compound, symmetry, expt., method, constant-volume heat capacity at 50 K [J/(mol K)], constant-volume heat capacity at 100 K [J/(mol K)], constant-volume heat capacity at 200 K [J/(mol K)], constant-volume heat capacity at 298 K [J/(mol K)], constant-volume heat capacity at 600 K [J/(mol K)], constant-volume heat capacity at 1000 K [J/(mol K)]
As1 Ca2 I1, R-3m, -, r²SCAN+rVV10, 39.2, 71.6, 90.8, 95.6, 98.8, 99.2
boron nitride (BN), P-6m2, "BN (P63/mmc): heat capacity = 19.7 J/(mol K) (298.15 K, evaluated compilation)", r²SCAN+rVV10, 1.4, 4.8, 12.2, 19.4, 35.0, 43.2
Ca2 Lu1 O6 Ru1, P2_1/c, -, r2SCAN, 28, 85, 161, 198, 234, 244
ordered MoSe1.5S0.5, P-6m2, -, r²SCAN+rVV10, 12.3, 35.4, 59.4, 66.9, 72.9, 74.1
N11 P6 Rb3, P4_132, -, r2SCAN, 64, 120, 220, 296, 418, 464
Ge1 Mg2 S4, Pnma, -, r2SCAN, 28.0, 80.5, 135.8, 154.7, 169.4, 172.9
Mg2 Rh1, I4/mmm, -, r2SCAN, 14.1, 38.1, 61.2, 68.1, 73.2, 74.1
Ba4 O10 Pd1 Ti2, Cmce, -, r2SCAN, 80, 172, 287, 343, 400, 415
spinel manganese thiochromite (MnCr2S4), Fd-3m, -, r2SCAN, 22.4, 73.5, 133.7, 154.0, 169.4, 172.9
3R-calcium digermanide (CaGe2), -, -, r2SCAN, 20.1, 47.7, 66.0, 70.5, 73.8, 74.4
Mg1 P2 Zn2, P-3m1, -, r2SCAN, 30.5, 70.0, 104.5, 114.5, 122.0, 124.0
perovskite SmRhO3, -, -, r2SCAN, 15.5, 41.0, 78.0, 97.5, 116.5, 121.5